{"compound": "Ti4IrCu3", "space_group": "P4mm", "method": "GGA-PBEsol", "remark": "without LO-TO splitting", "highest-frequency Γ mode without LO–TO splitting [1/cm]": 306}
{"compound": "A15 V3Au", "system": "under biaxial strain of -1.6% in the (110) plane", "method": "r2SCAN meta-GGA", "remark": "without LO-TO splitting", "highest-frequency Γ mode without LO–TO splitting [1/cm]": 259}
{"compound": "Sr3Ta4O12F2", "space_group": "R-3m", "method": "r2SCAN meta-GGA", "remark": "has imaginary modes; without LO-TO splitting", "highest-frequency Γ mode without LO–TO splitting [1/cm]": 888}
{"compound": "cadmium pyroantimonate (Cd2Sb2O7)", "space_group": "Fd-3m", "method": "r²SCAN+D3(BJ)-ATM", "remark": "without LO-TO splitting", "highest-frequency Γ mode without LO–TO splitting [1/cm]": 838}
{"compound": "SrAu3", "space_group": "R-3m", "method": "GGA-PBEsol", "remark": "without LO-TO splitting", "highest-frequency Γ mode without LO–TO splitting [1/cm]": 142}
{"compound": "CuSeO3", "space_group": "P21/c", "method": "r²SCAN+rVV10", "remark": "without LO-TO splitting", "highest-frequency Γ mode without LO–TO splitting [1/cm]": 839}
{"compound": "AuPbBi", "space_group": "F-43m", "system": "at the lattice parameters of AuSnBi", "method": "PBEsol+SOC", "remark": "without LO-TO splitting", "highest-frequency Γ mode without LO–TO splitting [1/cm]": 94}
{"compound": "KRhSe2", "space_group": "R3m", "system": "under biaxial strain of +3% in the (0001) plane", "method": "HSE12", "remark": "without LO-TO splitting", "highest-frequency Γ mode without LO–TO splitting [1/cm]": 250}
{"compound": "tetragonal WO3", "space_group": "P4/ncc", "system": "+3% uniaxial strain along [110], other dimensions held", "method": "r2SCAN meta-GGA", "remark": "without LO-TO splitting", "highest-frequency Γ mode without LO–TO splitting [1/cm]": 1077}
{"compound": "CdO", "space_group": "P3m1", "method": "PET-OMat-S (machine-learned potential)", "remark": "without LO-TO splitting", "highest-frequency Γ mode without LO–TO splitting [1/cm]": 435, "lab value": "CdO (rocksalt, Fm-3m): highest zone-centre phonon = 262 cm⁻¹ (infrared measurements)"}
{"compound": "ordered In0.5Ga0.5S", "space_group": "R3m", "system": "+1% strain along [0001], no Poisson relaxation", "method": "r²SCAN+D3(BJ)", "remark": "without LO-TO splitting", "highest-frequency Γ mode without LO–TO splitting [1/cm]": 340}
{"compound": "ordered Ag2Te0.5Se2.5", "space_group": "I4/m", "method": "r2SCAN meta-GGA", "remark": "without LO-TO splitting", "highest-frequency Γ mode without LO–TO splitting [1/cm]": 154}
{"compound": "B6P3AsSb2", "space_group": "P3m1", "method": "GGA-PBEsol", "remark": "without LO-TO splitting", "highest-frequency Γ mode without LO–TO splitting [1/cm]": 794}